DFT results

compound  space group  case  functional  result  experimental value
MnP4O11  P21/c  -  r2SCAN+U  occupation n_3d per Mn atom 5.1; mean energy of the filled manganese 3d states measured from the valence band edge -1.53 eV; occupation n_3p per P atom 1.0; mean energy of the filled phosphorus 3p states measured from the valence band edge -7.26 eV; occupation n_2p per O atom 4.8; mean energy of the filled oxygen 2p states measured from the valence band edge -4.72 eV  -
Mg2Cd3Se5  I-4m2  -  r2SCAN+rVV10  compression modulus 52 GPa  -
cubic Cu3La3Sb4  No. 220  tellurium at the antimony position (Te_Sb)  r2SCAN with HSE06 band edges  trap level E_t − E_v (+/0) 0.53 eV; donor ionization energy (+/0) 0.01 eV  -
orthorhombic PtK2S2  No. 36  -  AM05  atomic volume 24.9 Å³ per atom  PtK2S2 (Immm): volume = 23.82 Å³/atom (diffraction)